Formula & Space group & experimental value & Functional & Magnetic moment [μB per atom] \\
\hline
tetragonal intermetallic LaFe$_{2}$Co$_{2}$ & I4/mmm & - & DFT-PBE & 1.46 \\
1:2 ordered perovskite barium cobalt niobate & - & saturation moment per atom 0.14 μB (powder, in a saturating field, 0.64 K, high-field VSM) & DFT-r2SCAN & 0.00 \\